Calculated properties

r²SCAN+rVV10 predicts that Sr3SiO (Imma) (remark: without LO-TO splitting) has an ω_max(Γ) of 360 cm⁻¹. PBEsol gives CoNi2Ga (P4/mmm) (remark: without LO-TO splitting) an ω_max(Γ) of 286 cm⁻¹. PBEsol gives In2GaAs2Bi (Cm) (remark: without LO-TO splitting) an ω_max(Γ) of 240 cm⁻¹. CHGNet 0.3.0 (machine-learned potential) gives Co2OS (Pmmn) (remark: doubtful: it relaxed to a cell whose proportions differ from the given one's by over 8%; without LO-TO splitting) an ω_max(Γ) of 540 cm⁻¹. HSE06 gives MgCd2Zn2S5 (Imm2) (+1% biaxial strain in the (001) plane, other dimensions held) (remark: without LO-TO splitting) an ω_max(Γ) of 377 cm⁻¹. SevenNet-l3i5 (machine-learned potential) predicts that AgHg2GaSe4 (I-42m) (remark: without LO-TO splitting) has an ω_max(Γ) of 214 cm⁻¹. r2SCAN gives SrIn2P2 (R-3m) (remark: without LO-TO splitting) an ω_max(Γ) of 279 cm⁻¹. r²SCAN+U predicts that langbeinite-type K2Ni2(SO4)3 (remark: without LO-TO splitting) has an ω_max(Γ) of 1240 cm⁻¹. PET-OMat-S (machine-learned potential) predicts that VPt3 (Pm-3m) (-2% uniaxial strain along [111]) (remark: without LO-TO splitting) has an ω_max(Γ) of 191 cm⁻¹. PBEsol gives RbMg4Bi3 (P4/mmm) (remark: without LO-TO splitting) an ω_max(Γ) of 256 cm⁻¹. PET-OMAD-S (machine-learned potential) predicts that CaScSb (I4/mmm) (remark: without LO-TO splitting) has an ω_max(Γ) of 224 cm⁻¹. r²SCAN+rVV10 gives Al(OH)2Cl·2H2O (C2/c) (remark: without LO-TO splitting) an ω_max(Γ) of 3746 cm⁻¹. HSE06 gives Na3HfNbSi3O12 (Cc) (remark: without LO-TO splitting) an ω_max(Γ) of 1149 cm⁻¹. SevenNet-l3i5+D3(BJ) (machine-learned potential) gives MgZn5S2Te4 (P3m1) (at 6 GPa) (remark: without LO-TO splitting) an ω_max(Γ) of 408 cm⁻¹. PBEsol predicts that bismuth dioxide (C2/c) (+1% uniaxial strain along [001]) (remark: without LO-TO splitting) has an ω_max(Γ) of 637 cm⁻¹. LDA predicts that MnCo2Ni (I-4m2) (remark: without LO-TO splitting) has an ω_max(Γ) of 298 cm⁻¹. HSE06 predicts that Cd3In3P3Se2S (Cm) (remark: without LO-TO splitting) has an ω_max(Γ) of 345 cm⁻¹. r²SCAN+rVV10 predicts that Sr2VS4 (Pnn2) (remark: without LO-TO splitting) has an ω_max(Γ) of 463 cm⁻¹. r²SCAN+rVV10 gives Sr4TeSe3 (P2/c) (remark: without LO-TO splitting) an ω_max(Γ) of 167 cm⁻¹. r²SCAN+rVV10 gives Sr6Sb2AsP (P2_1/c) (remark: without LO-TO splitting) an ω_max(Γ) of 260 cm⁻¹. r2SCAN gives Rb2S2O3·H2O (C2/m) (remark: has imaginary modes; without LO-TO splitting) an ω_max(Γ) of 3774 cm⁻¹. PBEsol gives Na2AgBr3 (Immm) (on the lattice of Na2AgCl3) (remark: without LO-TO splitting) an ω_max(Γ) of 228 cm⁻¹. PET-MAD-S 1.6 (machine-learned potential) predicts that Ta2Nb2CN (P3m1) (remark: without LO-TO splitting) has an ω_max(Γ) of 596 cm⁻¹. LDA predicts that NaCl-type gallium telluride (remark: without LO-TO splitting) has an ω_max(Γ) of 90 cm⁻¹. In experiments on GaTe (monoclinic, C2/m), the highest zone-centre phonon is 283.8 cm⁻¹ (angle-resolved polarized Raman). r2SCAN gives AuScS2 (R3m) (remark: has imaginary modes; without LO-TO splitting) an ω_max(Γ) of 394 cm⁻¹. rVV10 predicts that HfSeTe (P3m1) (+1% biaxial strain in the (0001) plane) (remark: without LO-TO splitting) has an ω_max(Γ) of 187 cm⁻¹. PBEsol predicts that NbAu5 (Cmmm) (remark: without LO-TO splitting) has an ω_max(Γ) of 170 cm⁻¹. r2SCAN gives Zr2WNi (P4/mmm) (remark: without LO-TO splitting) an ω_max(Γ) of 230 cm⁻¹. r2SCAN predicts that PtNi5 (P-6m2) (remark: doubtful: the result may have an error that comes from the set-up or the analysis; without LO-TO splitting) has an ω_max(Γ) of 265 cm⁻¹. r2SCAN gives Sr2ThH8 (Immm) (remark: without LO-TO splitting) an ω_max(Γ) of 1299 cm⁻¹. HSE06+D3(BJ) predicts that WMoS4 (P-6m2) (remark: without LO-TO splitting) has an ω_max(Γ) of 503 cm⁻¹. r²SCAN+rVV10 predicts that GeSiSe3 (P-31m) (remark: without LO-TO splitting) has an ω_max(Γ) of 511 cm⁻¹.